Calculated properties

| formula | symmetry | case | theory | remark | result | measured |
|---|---|---|---|---|---|---|
| P-3m1 Rb2PtC2(10-10) on F-43m ZnTe(110) | - | - | r2SCAN+rVV10 | - | ideal work of separation 0.190 J/m^2; smallest cross-interface atomic separation 3.49 Å; interface dipole potential -1.63 eV | - |
| orthorhombic Cs₂RbPbBr₅ | No. 71 | - | r2SCAN+rVV10 | - | convex hull distance ΔE_hull 85 meV/atom; cohesive energy 3.08 eV/atom; density 3.98 g/cm^3; formation energy per atom including spin-orbit coupling -1.618 eV/atom | - |
| tetragonal FeNi₄ | No. 87 | - | DFT (PBEsol) | - | current-weighted MFP at 300 K 67 nm; transport spin polarization P (majority minus minority) 96 % | - |
| Cs4CdBi2 | R-3m | - | r2SCAN+rVV10 | - | hydrostatic pressure coefficient of the energy gap 140 meV/GPa; calculated band gap volume deformation potential -1.45 eV; calculated V(∂E_g^dir/∂V) -2.10 eV; bulk modulus (K) 10.4 GPa | - |
| K2NaAlO3 | C2/m | - | the RPA on the volume (on PBEsol's orbitals) | - | RPA equilibrium volume 15.92 Å^3/atom | - |
| rhombohedral LiSc₂HfO₂N₂ | No. 166 | - | r2SCAN+rVV10 | - | volume 11 Å^3/atom | - |
| tetragonal ZrGeO₄ | No. 141 | -1% isotropic strain within the (001) plane | DD-r2SCANH | - | calculated band gap 7.4 eV | - |
| monoclinic HfSn₂Se₅Te | No. 8 | - | r2SCAN+rVV10 | - | lowest ω_opt(Γ) (< 0 if imaginary) 35.87 1/cm | - |
| LaIn2BiTeS3 | Pm | - | LMBJ | - | conduction-band effective mass 0.22 m₀ | - |
| orthorhombic MnCoAl₁₂ | No. 38 | - | r2SCAN meta-GGA | metallic, and in good metals electrons carry most of the heat | Pugh's ratio B/G 1.69; longitudinal sound velocity 7.40 km/s; shear wave velocity 4.26 km/s; v_m 4.73 km/s; characteristic Debye temperature Θ 573 K; minimum lattice thermal conductivity 1.5 W/m·K | - |
| Ca3Mn(SO4)2(OH)6·3H2O | P63/mmc | - | r2SCAN+U | - | average manganese spin moment with its induced spin polarisation included 3 μB | - |
| tetragonal Mg₂SnSiP₄ | No. 82 | C_P | DD-RSH-CAM | - | trap level E_t − E_v (0/1-) 0.59 eV; trap depth E_c − E_t (0/1-) 1.91 eV | - |
| monoclinic BiTiS₂ | No. 13 | - | r2SCAN meta-GGA | - | calculated band gap with SOC 0.00 eV | - |
| monoclinic BaCaAmSbO₆ | No. 15 | - | r2SCAN meta-GGA | - | electron occupation of the 5s subshell per antimony atom 0.7; occupied Sb 5s band center relative to the valence band maximum -9.42 eV; electron occupation of the 5p subshell per antimony atom 1.1; occupied Sb 5p band center relative to the valence band maximum -6.22 eV; electron occupation of the 2p subshell per oxygen atom 5.0; occupied O 2p band center relative to the valence band maximum -3.94 eV | - |
| tetragonal Ti₂WFe₅B₂ | No. 127 | - | r2SCAN meta-GGA | - | electronic density of states at the Fermi level N(E_F) 0.077 per eV per atom | - |
| monoclinic Ge(SO₄)₂ | No. 15 | - | r2SCAN and r2SCAN+rVV10 | - | high-frequency dielectric constant ε_∞ 2.50; ionic dielectric constant 1.89; refractive index 1.58; Δn 0.155; reflectance R (hν < E_g) 0.051; optical polarizability 11.2 Å³ per formula unit | - |
| trigonal Sn₂PtSSe₅ | No. 156 | P = 6 GPa | vdW-DF3-opt2 | - | volume 21 Å^3/atom | - |
| monoclinic AgZnAsS₃ | No. 9 | - | r2SCAN meta-GGA | - | average longitudinal optical (LO) phonon energy 28 meV | - |
| cubic BiMn₃O₈ | No. 212 | - | r2SCAN meta-GGA | - | T_C 412 K; MFA critical temperature T_c 548 K; Weiss temperature 548 K; spin-wave exchange stiffness D 284 meV Å²; A_ex 6.0 pJ/m | - |
| tetragonal InGaS₂ | No. 140 | - | r2SCAN meta-GGA | without LO-TO splitting | highest Γ-point phonon frequency 397 1/cm | - |
| orthorhombic Sr₄CoHfO₈ | No. 65 | - | r2SCAN+U | - | convex hull distance ΔE_hull 5 meV/atom; density 6.19 g/cm^3; formation energy per atom including spin-orbit coupling -2.906 eV/atom | - |
| rhombohedral AgAlS₂ | No. 166 | - | WC | - | volume 19 Å^3/atom | AgAlS2 (P3m1): volume = 18.14 Å³/atom (diffraction) |
| tetragonal LiMgAlF₆ | No. 102 | - | DD-r2SCANH | - | calculated band gap 14.4 eV | - |
| Ba2ZnIrO6 | Fm-3m | at 300 K | r2SCAN meta-GGA | - | κ_L 4.3 W/m·K; isotopically pure lattice thermal conductivity 4.3 W/m·K; lattice thermal conductivity at a crystallite size of 100 nm 3.4 W/m·K; thermal diffusivity due to phonons 1.7 mm²/s; constant-volume heat capacity 2.60 MJ/(m³ K); heat-capacity-weighted anharmonic linewidth (% of frequency) 2.3 | - |
| cubic Sr₃GeS | No. 221 | - | DFT (PBEsol) | - | calculated band gap 0.0 eV | - |
| triclinic C₁₄H₁₃NO₃S | No. 2 | - | HSE06 hybrid DFT | - | calculated band gap 3.7 eV | - |
| full-Heusler TiRu₂Ge | - | under +3.6% shear between [110] and [001] | r2SCAN meta-GGA | - | lowest ω_opt(Γ) (< 0 if imaginary) 189.6 1/cm | - |
| tetragonal GaAlSb₂ | No. 115 | hole carriers | PBEsol on HSE06 bands + SOC | - | maximum phonon energy 41 meV | - |
| LiCuGa2Te4 | I-4 | - | r2SCAN+rVV10 | - | density 5.33 g/cm^3; energy above the convex hull of competing phases 10 meV/atom; cohesive energy 3.22 eV/atom | - |
| cubic NbCo₄Au | No. 216 | - | r2SCAN + SOC | - | m_orb(Nb) for M ∥ a -0.014 μB; m_orb(Co) for M ∥ a 0.073 μB; m_orb(Au) for M ∥ a 0.006 μB | - |
| tetragonal SrCaLa₂Rh | No. 123 | - | r2SCAN meta-GGA | - | bulk modulus B 34 GPa | - |
| trigonal KVSbI₆ | No. 149 | - | r2SCAN+U+rVV10 | - | electric field gradient V_zz at I -31.8 ×10²¹ V/m²; EFG asymmetry parameter η at the I site 0.98; magnitude of C_Q(I) 529 MHz; highest I NQR frequency 140 MHz | - |